Computed values

Zn2Li3 (R-3m, no. 166) | r2SCAN meta-GGA | Zn-site Vzz 1.40 ×10²¹ V/m² | ηQ(Zn) 0.00 | absolute value of the nuclear quadrupole coupling constant of zinc 4.14 MHz | frequency of the uppermost Zn NQR line 1.24 MHz
Sb2SeS2 (Pnma, no. 62) | HSE06+D3 | calculated energy band gap 0.34 eV; vs lab value: Sb2SeS2 (alloy, Pnma): band gap = 1.42 eV (film, optical transmission)
Er3Si5/AlGaSb2 (001) metal-semiconductor junction | r2SCAN meta-GGA | energy per unit interface area 0.363 J/m²
Zn2Cu2Ca3P4 (P-3m1, no. 164) | r2SCAN+SOC (remark: The undoped crystal's own electrons and holes change the coefficient by 10 μV/K or more up to 10¹⁸ per cm³ at 300 K, up to 10¹⁹ at 600 K and up to 10²⁰ at 900 K, and the second set's often at heavier doping and lower temperature too. Those values hang on the gap, and on giving electrons and holes the same relaxation time. r2SCAN usually makes a gap too narrow. HSE06 gives these bands a gap of 0.64 eV) | a-axis electrical conductivity per relaxation time σ/τ of the undoped material at 300 K 0.14 ×10¹⁸ per Ω m s | a-axis electrical conductivity per relaxation time σ/τ of the undoped material at 600 K 2.1 ×10¹⁸ per Ω m s | a-axis electrical conductivity per relaxation time σ/τ of the undoped material at 900 K 6.3 ×10¹⁸ per Ω m s | intrinsic c-axis conductivity per unit relaxation time (σc/τ) at T = 300 K 0.037 ×10¹⁸ per Ω m s | intrinsic c-axis conductivity per unit relaxation time (σc/τ) at T = 600 K 0.43 ×10¹⁸ per Ω m s | intrinsic c-axis conductivity per unit relaxation time (σc/τ) at T = 900 K 1.0 ×10¹⁸ per Ω m s
TiFeLaSrSiN3 (P4/nmm, no. 129), double counting: fixed, bands: pbesol, kelvin: 300 | PBEsol+DMFT at 300 K with a fixed double counting | minimum of the magnetic-ion character at the VBM and at the CBM (DMFT, 0 if gapless or if the gap is set by a wide band) 0.00 %
Mg5Pt3 (I4/mcm) | r2SCAN meta-GGA | optical absorption per unit volume of a small spherical particle in water between 400 and 700 nm 23 μm²/μm³ | optical absorption per unit volume of a small spherical particle in water between 700 and 1350 nm 3.7 μm²/μm³
CuRhNiSc (Pmmm, no. 47) | r2SCAN meta-GGA | plasma frequency 4.28 eV | vF,rms 4.09 ×10⁵ m/s | ρ0λ product 11.6 ×10⁻¹⁶ Ω m² | minimum plasma frequency 3.79 eV | highest plasma frequency ωp in any direction 4.72 eV | resistivity–mean free path product along the best axis 9.81 ×10⁻¹⁶ Ω m²
MoSi (Cmcm, no. 63) | r2SCAN meta-GGA | bulk modulus B0 225 GPa
Sn2Zr3Se8 (C2/m, no. 12), In atom occupying a Sn lattice site (In(Sn)) | r2SCAN+rVV10 with HSE06 band edges (remark: further charges may be stable) | emission FWHM at 300 K for electron capture in charge state 0 0.26 eV
CaGe4O9 (C2, no. 5), neutral O vacancy (V(O)) | r2SCAN meta-GGA | total magnetic moment change ΔM upon vacancy formation 0.00 Bohr magnetons
MgLi7 (Fm-3m, no. 225) | r2SCAN meta-GGA | shortest Li–Li distance 3.08 Å | NN Li–Mg separation 3.08 Å
Pt2Tl2O7 pyrochlore, n-type conduction | r2SCAN+SOC (remark: The undoped crystal's own electrons and holes change the coefficient by 10 μV/K or more up to 10¹⁸ per cm³ at 900 K, and the second set's often at heavier doping and lower temperature too. Those values hang on the gap, and on giving electrons and holes the same relaxation time. r2SCAN usually makes a gap too narrow. HSE06 gives these bands a gap of 1.70 eV) | maximum S²σ/τ at 300 K 2.8 ×10¹⁰ W/(m K² s) | maximum S²σ/τ at 600 K 7.5 ×10¹⁰ W/(m K² s) | maximum S²σ/τ at 900 K 13 ×10¹⁰ W/(m K² s)
InCuAg2 (Pmm2, no. 25) | MACE-MPA-0 (machine-learned potential) (remark: doubtful: it relaxed to a cell whose proportions differ from the given one's by over 8%) | lowest zone-center optical phonon frequency (negative if imaginary) 80.83 cm^-1
La6PdTe2 (P-62m) | r2SCAN+rVV10 | ρ 7.11 g/cm3
Al5Pt2Ir3 (P4/mmm, no. 123), ε_biax = -1% in the (001) plane | HSE06 hybrid DFT | mean density of states in a window of roughly ±0.2 eV centred on EF 0.176 states/eV per atom
PbZnMgAs2 (P3m1, no. 156) | r2SCAN meta-GGA | electron effective mass m* 0.20 m_e
Co4MnO8 (P21/c) | r2SCAN meta-GGA | largest atomic magnetic moment 2.42 Bohr magnetons | μ0M 0.00 T | energy by which FM order is favored over the best competing order -52 meV per magnetic atom
beta-beryllia, uniaxially strained by -1% along [110] | r2SCAN meta-GGA | average volume per atom 7.1 A^3/atom; vs lab value: unstrained BeO (P42/mnm): volume = 6.97 Å³/atom (diffraction)
vanadium diselenide (P63/mmc, no. 194) | r2SCAN+rVV10 | optical absorption per unit volume of a small spherical particle in water between 400 and 700 nm 12 μm²/μm³ | optical absorption per unit volume of a small spherical particle in water between 700 and 1350 nm 3.5 μm²/μm³
Fe4ThB (P6/mmm, no. 191) | r2SCAN meta-GGA | largest atomic magnetic moment 2.76 Bohr magnetons | μ0M 0.00 T | absolute DOS spin polarization at EF 0.00 % | energy by which FM order is favored over the best competing order -37 meV per magnetic atom
cesium hexafluorostannate (Fm-3m, no. 225) | DFT (PBEsol) | bulk modulus B0 14 GPa
AgBSe2 (P-1, no. 2), atomically thin sheet, 1L nanosheet | rVV10 | electron effective mass m* 0.51 m_e
Ga4Ti2Sc (I4/mmm, no. 139) | HSE06 hybrid DFT | calculated energy band gap 0.00 eV
Zn2NiIr2OsTa2 (C222, no. 21), at a pressure of 10 GPa | MVS | mean density of states in a window of roughly ±0.4 eV centred on EF 0.387 states/eV per atom
NiPdAuIn (F-43m) | r2SCAN meta-GGA | Re(ε) at 633 nm -6.7 | ε2 at 633 nm 18
Sr2MnNbO6 (Pnma) | r2SCAN+U | energy above the ground-state hull 0.0 meV atom⁻¹ | ρ 5.53 g/cm3
monoclinic AlNbO4 (C2/m), Al vacancy, in the growth that favours it most | r2SCAN with HSE06 band edges (remark: further charges may be stable) | formation energy (EF = Eg/2) 4.56 eV
C6H6N10O10 (P21/c, no. 14) | r2SCAN+rVV10 | average volume per atom 10.5 A^3/atom; vs lab value: volume = 11.43 Å³/atom (298 K, diffraction)
HgCdBeTe3 (P3m1, no. 156) | DFT (PBEsol) (remark: doubtful) | Tr(κL)/3 at 300 K with zero isotopic mass variance 1.884 W/m·K
LaPS4 (I41/acd, no. 142), at 300 kelvin | r2SCAN+rVV10 | frequency ω at which the normalized cumulative κL reaches 50% 29 cm^-1 | frequency ω at which the normalized cumulative κL reaches 90% 63 cm^-1
calcium zirconium oxide (R-3, no. 148), at 300 kelvin | r2SCAN meta-GGA | phonon thermal conductivity 10 W/m·K | κL (isotopically pure) 10 W/m·K | phonon thermal conductivity κph in grains of size 100 nm 6.0 W/m·K | phononic thermal diffusivity 4.3 mm²/s | isochoric heat capacity per unit volume 2.39 MJ/(m³ K) | anharmonic phonon linewidth as a percentage of phonon frequency (weighted by heat capacity) 1.8; vs lab value: CaZrO3 (Pnma): thermal conductivity = 4.6 W/(m K) (commercial dielectric ceramic grade)
B in place of Si at the interface of TiSi(101) on Si(001), 0.84×10¹⁴ per cm² | r2SCAN meta-GGA (remark: an idealized interface; this method failed its lab check) | ΔE_seg (bulk Si → interface) -0.49 eV | energy of segregation to the interface from within TiSi -0.39 eV | change in n-type Schottky barrier height (doped − undoped) 0.01 eV